Q: What does DFT-r2SCAN give for tetragonal Ta2NbMo3 (P4/mmm)?
A: The density of states at the Fermi energy is 0.56 per eV per atom.

Task: estimate the r2SCAN+U result for tetragonal RbK2Mn2F7 (I4/mmm).
Answer: EFG tensor eigenvalue Vzz for Rb 0.75 ×10²¹ V/m², quadrupole asymmetry parameter for rubidium 0.00, magnitude of the Rb quadrupole coupling constant 2.41 MHz, highest Rb NQR frequency 1.20 MHz, EFG tensor eigenvalue Vzz for K -1.56 ×10²¹ V/m² and quadrupole asymmetry parameter for potassium 0.00

Task: estimate the r2SCAN+rVV10 with HSE06 band edges result for Re incorporated on the W sublattice in hexagonal WMoTe2Se2 (P-6m2) (growth conditions most conducive to defect formation).
Answer: energy of defect formation with the Fermi level at the gap centre 1.27 eV

Q: What does r2SCAN+rVV10 give for triclinic C14H10BrNS (P-1)?
A: The average net Bader charge per C atom is 0.04 e, the average net Bader charge per H atom is 0.06 e, the average net Bader charge per N atom is -1.28 e, the average net Bader charge per S atom is 0.19 e and the average net Bader charge per Br atom is -0.09 e.

Q: What does r2SCAN+rVV10 give for melt-quenched amorphous Hf–La–Al–O–N (18.9 at.% Hf, 14.8 at.% La, 4.2 at.% Al, 54.1 at.% O and 8.1 at.% N) (remark: a learned potential made the glass)?
A: The minimum thermal conductivity at 300 K (Cahill-Pohl model) is 0.82 W/m-K, the κ_min (Cahill-Pohl, high-T limit) is 0.89 W/m-K, the vL is 4.65 km/s and the transverse sound velocity is 2.38 km/s.

Q: What does rVV10 give for trigonal VInSbF6 (P3) (biaxial ε∥ = +2%, (0001) plane)?
A: The lowest ω_opt(Γ) (< 0 if imaginary) is 74.84 cm⁻¹.

Task: estimate the DFT-HSE06 result for tetragonal Ba2H2BrCl (P4mm).
Answer: calculated band gap 4.36 eV

Task: estimate the r2SCAN+rVV10 result for P6/mmm YGa2 (0001) on a P6_3mc CdSe (0001)B substrate, lattice match 3.
Answer: d_min (film–substrate) 2.94 Å and interface dipole -1.79 eV

Task: estimate the DFT-HSE06 result for boron oxide-II.
Answer: high-frequency relative permittivity 2.86, refractive index (RI) 1.69, optical anisotropy Δn 0.030, sub-gap reflectivity R 0.066 and optical polarizability 3.40 Å³ per formula unit
Experiment gives B2O3 (amorphous, vitreous) a refractive index of 1.463 (287.6 K). Experiment gives B2O3 (hexagonal, P3121) a size of the birefringence of 0.033.

Task: estimate the r2SCAN+rVV10 result for tetragonal CsGdTe4 (P4/nbm).
Answer: total magnetic moment per atom 0.00 μB per atom

Task: estimate the DFT-r2SCAN result for hexagonal Zr6GaP2 (P-62m).
Answer: resistivity × MFP, worst axis 67.8 ×10⁻¹⁶ Ω m²

Q: What does r2SCAN + spin-orbit coupling give for free holes in orthorhombic AgC6F5 (pentafluorophenylsilver) (Cmcm)?
A: The maximum power factor per unit relaxation time (PF/τ) at 300 K is 8.0 ×10¹⁰ W/(m K² s), the maximum power factor per unit relaxation time (PF/τ) at 600 K is 17 ×10¹⁰ W/(m K² s) and the maximum power factor per unit relaxation time (PF/τ) at 900 K is 21 ×10¹⁰ W/(m K² s).

Q: What does DFT-r2SCAN give for orthorhombic ZrTi2NiIr2Al3 (Amm2)?
A: The mean atomic volume is 15.4 Å3/atom.

Task: estimate the r2SCAN+rVV10 result for tetragonal Li3AgAt4 (I-42m).
Answer: effective mass of conduction electrons within the a–b plane 0.24 m₀ and electron effective mass along c 0.26 m₀

Q: What does DFT-r2SCAN give for cubic Ba2Sr6PdAu (Fm-3m)?
A: The ε″ (interband, 0.5 eV) is 39, the ε″ (interband, 0.75 eV) is 42, the ε″ (interband, 1 eV) is 26, the ε″ (interband, 1.25 eV) is 14, the ε″ (interband, 1.5 eV) is 13 and the ε″ (interband, 2 eV) is 9.2.

Task: estimate the DFT-r2SCAN result for orthorhombic BaGa2O4 (barium gallate) (Ama2).
Answer: energy above the convex hull 11 meV/atom, cohesive energy of the solid 5.17 eV/atom and mass per unit volume 5.12 g/cc

Q: What does DFT-HSE06 give for orthorhombic EuGa2Te4 (Cccm)?
A: The calculated minimum vertical gap between the valence and conduction bands is 0.82 eV.
As measured, EuGa2Te4 (Imma) has a band gap of 1.1 eV (powder, 295 K, diffuse reflectance).

Q: What does DFT-r2SCAN give for orthorhombic MgRuCuGa (Pmmm)?
A: The Mg–Cu nearest-neighbor distance is 2.60 Å and the Ru–Ga nearest-neighbor distance is 2.60 Å.

Task: estimate the DFT-r2SCAN result for monoclinic La3Co4Al2 (C2/m).
Answer: EFG tensor eigenvalue Vzz for Al 3.05 ×10²¹ V/m², quadrupole asymmetry parameter for aluminum 0.30, magnitude of the Al quadrupole coupling constant 10.8 MHz and highest Al NQR frequency 3.18 MHz

Q: What does r2SCAN+rVV10 give for monoclinic LaAcIn2Se4 (P2/m)?
A: The electron m* at 13° relative to the a axis is 0.67 m₀, the electron effective mass along [010] is 0.95 m₀ and the electron effective mass in a direction tilted 13 degrees from the perpendicular to the ab plane is 1.5 m₀.

Task: estimate the DFT-HSE06 result for In on Sn's site in Sn2O(SO4) (P-421c) (site 8e at 0.02 0.29 0.76).
Answer: ε(+3/+1) − Ev 0.97 eV, Ec − ε(+3/+1) 3.62 eV, ε(+1/-1) − Ev 1.89 eV and Ec − ε(+1/-1) 2.71 eV

Task: estimate the DFT-HSE06 result for triclinic C14H30CoN2O16 (P-1).
Answer: largest sphere-integrated Co moment magnitude 2.66 μ_B

Q: What does r2SCAN with HSE06 band edges give for Pb vacancy in Rb2Li14Pb3O14 (Immm) (site 4i at 0 0 0.23)?
A: The ε(0/-1) − Ev is 1.90 eV, the Ec − ε(0/-1) is 1.52 eV, the ε(-1/-2) − Ev is 2.14 eV and the Ec − ε(-1/-2) is 1.28 eV.

Q: What does r2SCAN+rVV10 give for La4B2CI5 (C2/m)?
A: The plasma energy ħω_p is 1.52 eV, the rms band velocity at the Fermi level is 5.10 ×10⁵ m/s, the ρ·λ is 116 ×10⁻¹⁶ Ω m², the min. plasma freq. is 0.06 eV, the maximum plasma energy ħω_p is 2.62 eV and the ρλ along the most favorable axis is 39.1 ×10⁻¹⁶ Ω m².

Task: estimate the HISS result for rhombohedral In3GaTe6 (R3).
Answer: calculated band gap 0.00 eV

Task: estimate the DFT-PBEsol result for Ba3Sb2O8 (R-3m) (on the lattice of Ba3As2O8).
Answer: lowest ω_opt(Γ) (< 0 if imaginary) -57.07 cm⁻¹, mean electronic dielectric constant ε∞ 4.081, mean long-wavelength refractive index 2.020 and Δn (ne − no) 0.065

Task: estimate the vdW-DF3-opt2 result for YSc3In2N6 (P2/m).
Answer: calculated direct band gap 0.827 eV

Q: What does DFT-r2SCAN give for tetragonal MgTi2Co2Ir2Al (P-4m2)?
A: The Co spin moment magnitude (with SOC) is 1.27 μ_B.

Task: estimate the r2SCAN+U result for triclinic Mg2FeV3O11 (P-1).
Answer: average volume of magnesium atoms by Bader partitioning 4.9 Å³, average volume of iron atoms by Bader partitioning 8.1 Å³, average volume of vanadium atoms by Bader partitioning 7.2 Å³ and average volume of oxygen atoms by Bader partitioning 15.1 Å³

Q: What does r2SCAN+rVV10 give for rhombohedral Y8Sb4AsSe3 (R-3m)?
A: The ε″ (interband, 3 eV) is 9.5 and the ε″ (interband, 5 eV) is 8.5.

Task: estimate the DFT-r2SCAN result for La5Co4 (C2/m).
Answer: stiffness coefficient c11 38.4 GPa, stiffness coefficient c12 22.9 GPa, stiffness coefficient c13 17.7 GPa, stiffness coefficient c22 66.4 GPa, stiffness coefficient c23 22.1 GPa and stiffness coefficient c33 57.7 GPa

Q: What does DFT-r2SCAN give for LaZn3P3 (P63/m)?
A: The electron DOS effective mass is 1.1 m₀, the effective density of states for electrons at T = 300 K is 3e+19 cm^-3, the energy difference between the first and second conduction bands is 0.18 eV, the valence-band hole effective mass is 0.32 m₀, the hole DOS effective mass is 0.38 m₀ and the effective density of states in the valence band at 300 K is 5.9e+18 cm^-3.